We ran r²SCAN+rVV10 on RbKAu2Te2 [P-3m1] and found that its Te 5s orbital occupancy per atom is 1.8, its EF-referenced center of mass of the occupied Te 5s partial DOS is -11.83 eV, its Te 5p orbital occupancy per atom is 4.8 and its EF-referenced center of mass of the occupied Te 5p partial DOS is -3.15 eV. When Pnma CaZrO3(010) on I-4 ZnIn2Se4(100) is calculated with r²SCAN+rVV10, the interface separation energy is 0.49 J/m2, the shortest interfacial contact distance is 2.07 angstrom and the interface dipole potential step ΔV is -1.10 eV. We ran HSEsol on barium zirconium oxide (BaZrO3) [I4/mcm] and found that its V/N is 14 Å³ per atom. In experiments on BaZrO3 (Pm-3m), the volume is 14.73 Å³/atom (diffraction). When Dy2B4C [Immm] is calculated with r²SCAN + SOC (remark: The undoped crystal's own electrons and holes change the coefficient by 10 μV/K or more up to 10²¹ per cm³ at 300 K, up to 10²¹ at 600 K and up to 10²¹ at 900 K, and the second set's often at heavier doping and lower temperature too. Those values, of which some even have their sign reversed, hang on the overlap, and on giving electrons and holes the same relaxation time. r2SCAN can close a real gap), the conductivity-to-relaxation-time ratio (undoped, a direction, 300 K) is 490 ×10¹⁸ per Ω m s, the conductivity-to-relaxation-time ratio (undoped, a direction, 600 K) is 490 ×10¹⁸ per Ω m s, the conductivity-to-relaxation-time ratio (undoped, a direction, 900 K) is 490 ×10¹⁸ per Ω m s, the σb/τ (undoped, 300 K) is 290 ×10¹⁸ per Ω m s, the σb/τ (undoped, 600 K) is 290 ×10¹⁸ per Ω m s and the σb/τ (undoped, 900 K) is 280 ×10¹⁸ per Ω m s. We ran GGA-PBEsol on CaYPt2 [P4/mmm] (-0.75% [001] uniaxial strain) (remark: without LO-TO splitting) and found that its ω_max(Γ) is 241 cm^-1. We ran r²SCAN on YZrCu4Si4 [P4/mmm] and found that its formation energy per atom is -0.6 eV/atom. We ran r²SCAN on Zn8InGa3Mg4 [P-1] and found that its theoretical density is 5.713 g/cm³, its average nearest-neighbour interatomic distance is 2.756 angstrom, its lattice parameter a is 6.377 angstrom, its cell length b is 6.518 angstrom, its cell length c is 7.408 angstrom and its average distance d_avg from Ga to the 12 nearest atoms is 2.883 angstrom. When Mn5C2 [C2/c] is calculated with r²SCAN, the plasma frequency ωp is 2.05 eV, the √⟨v_F²⟩ is 2.16 ×10⁵ m/s, the ρ·λ is 26.3 ×10⁻¹⁶ Ω m², the lowest plasma frequency ωp is 1.69 eV, the ωp,max is 2.33 eV and the best-axis ρλ is 21.7 ×10⁻¹⁶ Ω m². We ran PBEsol+DMFT on CoNi3Mn2 [P3m1] and found that its largest lasting magnetic moment of any d shell in the paramagnetic regime is 0.891 Bohr magnetons, its largest equal-time local magnetic moment of any d shell is 2.141 Bohr magnetons and its mass enhancement factor is 2.016. We ran r²SCAN with HSE06's shift on amorphous Zr60La40 oxide (remark: a learned potential made the glass) and found that its calculated optical band gap (Tauc) is 5.212 eV and its index of refraction at 633 nm is 2.115. We ran DD-r²SCANH on a neutral S vacancy in BSF [Amm2] (24-atom cell) and found that its calculated widest band gap in the vicinity of the Fermi level is 5.187 eV and its calculated energy of the lowest unoccupied state relative to the highest occupied state is 5.187 eV. When amorphous Zr–Al–Ni (60 at.% Zr, 23 at.% Al and 17 at.% Ni) is calculated with r²SCAN (remark: a learned potential made the glass), the density (d) is 6.108 g/cm³, the mean coordination is 12.123, the average bond length is 3.006 angstrom and the formation energy per atom is -0.265 eV/atom.